DFT results

Formula & Symmetry & Case & lab value & Functional & Remark & Result \\
\hline
beryllium molybdate (BeMoO$_4$) & I$\bar{4}$, No. 82 & - & - & PBEsol & - & elastic tensor component C$_{33}$ 105.9 GPa; elastic tensor component C$_{44}$ 36.30 GPa; Hill-averaged Poisson ratio 0.350; polycrystalline longitudinal sound velocity 7.046 km/s; aggregate shear-wave velocity V$_S$ 3.383 km/s; elastic Debye temperature θ$_D$ 419.3 K \\
cesium selenide (Cs$_2$Se) & Fm$\bar{3}$m, No. 225 & - & Cs2Se (phase not stated): density = 4.39 g/cm³ (pycnometric), cohesive energy = 2.85 eV per atom (heats of formation) & PBE & - & crystal density 3.72 g/cm³; atomisation energy per atom 2.43 eV per atom \\
α-tin & Fd$\bar{3}$m, No. 227 & biaxial ε$_∥$ = -1.5%, (001) plane & - & GFN1-xTB (tight binding) & - & frequency of the lowest Γ-point optical mode (negative values denote imaginary frequencies) 213.2 cm^-1 \\
CIPSe (CuInP$_2$Se$_6$) & P31c, No. 159 & - & - & r2SCAN & - & enthalpy of formation -0.31 eV per atom \\
Cs$_2$MnF$_5$ & P4/mmm, No. 123 & - & - & r²SCAN+U & - & crystal density 3.97 g/cm³; energy above the lowest-energy combination of other phases -36 meV per atom \\
CuInSnTe$_4$ & I$\bar{4}$, No. 82 & - & - & HSE06 & - & calculated electronic band gap 0.97 eV \\
ScGaAl2N4 & P-42m & +3.6% biaxial strain in the (001) plane, other dimensions held & - & PBEsol & - & frequency of the lowest Γ-point optical mode (negative values denote imaginary frequencies) 201.6 cm^-1 \\
CsCu$_3$S$_2$ & P$\bar{3}$m1, No. 164 & - & - & PBE & - & crystal density 3.75 g/cm³; energy above the lowest-energy combination of other phases -64 meV per atom; atomisation energy per atom 3.45 eV per atom \\
Mg$_2$CdAs$_2$ & P$\bar{3}$m1, No. 164 & - & - & HSE06 & - & enthalpy of formation -0.48 eV per atom \\
LaGeTaO6 & P312 & - & - & r2SCAN & - & magnetic moment 0.00 μ_B/atom \\
Co$_2$HfGe & Fm$\bar{3}$m, No. 225 & - & - & r2SCAN & - & crystal density 11.36 g/cm³; atomisation energy per atom 5.36 eV per atom; D(E$_F$) 0.17 per eV per atom \\
LuScPd2 & Fm-3m & - & - & PBEsol & - & crystal density 9.72 g/cm³; D(E$_F$) 0.60 per eV per atom \\
BaCd & Pm$\bar{3}$m, No. 221 & - & - & PET-OMAD-S (machine-learned potential) & - & bulk modulus B 23 GPa \\
Mo$_3$Si$_4$ & I4/mmm, No. 139 & - & - & r2SCAN & - & planar-surface α$_s$ 49 %; LSPR quality factor −ε′/ε″ (λ = 633 nm) 0.00; R at 633 nm 50 %; reflectance contrast between polarisations at 633 nm 11 points; ratio of the two largest principal plasma energies (smaller/larger) 1 \\
Ta$_2$NbN$_5$ & Cmcm, No. 63 & - & - & the Wannier-Mott model (on r²SCAN's masses and permittivity) & - & exciton radius in the hydrogenic Wannier-Mott model 21.5 Å; Wannier-Mott exciton binding energy 0.033 eV \\
TmPt & Pm$\bar{3}$m, No. 221 & - & - & PBE & 4f moments left out & magnetic moment 0.00 μ_B/atom \\
K$_{12}$Fe$_{24}$O$_{41}$ & Cm, No. 8 & - & - & r²SCAN+U & - & crystal density 4.20 g/cm³; energy above the lowest-energy combination of other phases 50 meV per atom \\
GaBP$_2$ & P$\bar{4}$m2, No. 115 & biaxial ε$_∥$ = +3%, (001) plane & - & AM05 & - & average volume per atom 16.1 Å^3/atom \\
HfZr$_2$NbN$_4$ & P$\bar{6}$m2, No. 187 & - & - & PET-MAD-S 1.6 (machine-learned potential) & without LO-TO splitting & highest optical phonon frequency at Γ 664 cm^-1 \\
Ba$_5$Cd$_4$Zn$_6$O$_{15}$ & C2/m, No. 12 & - & - & r2SCAN & - & enthalpy of formation -1.91 eV per atom \\
LiAl & Fd-3m & on the lattice of LiZn & unstrained LiAl (Fd-3m): resistivity = 21 μΩ cm (295 K) & PBEsol & - & bulk resistivity at room temperature 31.0 μΩ cm \\
TiRhCuAl & P4mm, No. 99 & - & - & PBEsol & - & average volume per atom 13.6 Å^3/atom \\
Sr$_2$Cd$_2$As$_3$ & C2/m, No. 12 & - & - & r²SCAN+rVV10, averaged at 300 K & - & direction-averaged hole mass 0.38 m0 \\
hexagonal perovskite Ba$_5$Ta$_4$O$_{15}$ & - & - & - & r2SCAN & - & enthalpy of formation -3.31 eV per atom \\
Th$_2$UPdPt$_6$ & I4/mmm, No. 139 & - & - & r²SCAN+rVV10 & - & magnetic moment 0.00 μ_B/atom \\
CuCr$_3$VS$_6$ & R3, No. 146 & - & - & r2SCAN & - & calculated electronic band gap 0.73 eV \\
TeSCl$_8$ & Fmm2, No. 42 & - & - & r²SCAN+D4 & - & crystal density 2.59 g/cm³; energy above the lowest-energy combination of other phases -7 meV per atom \\
mercuric bromide (HgBr$_2$) & P4$_2$/mnm, No. 136 & - & HgBr2 (Cmc21): volume = 32.73 Å³/atom (diffraction) & r²SCAN+rVV10 & - & average volume per atom 32.2 Å^3/atom \\
YAuSiH & P3m1, No. 156 & - & - & PBEsol & - & crystal density 8.70 g/cm³; D(E$_F$) 0.40 per eV per atom \\
MnRhGa & P6$_3$/mmc, No. 194 & - & - & r2SCAN & the magnetic order is undecided & magnetic moment 1.29 μ_B/atom \\
tetragonal barium cyanamide & - & carriers: electrons & - & a thermal average over PBEsol's bands (fitted to HSE06's) & - & n-type conductivity effective mass from HSE06 bands 0.678 m0 \\
LiIrAl$_2$ & Fm$\bar{3}$m, No. 225 & - & - & r2SCAN & - & charge-current spin polarization P$_j$ (majority spin positive) 0.0 %; minimum plasma frequency over all directions 7.32 eV; intraband plasma frequency maximised over crystal directions 7.32 eV; resistivity–mean free path product 8.4 10⁻¹⁶ Ω m²; resistivity × electron MFP, best axis 8.4 10⁻¹⁶ Ω m²; resistivity times electron mean free path along the axis where the product is largest 8.4 10⁻¹⁶ Ω m² \\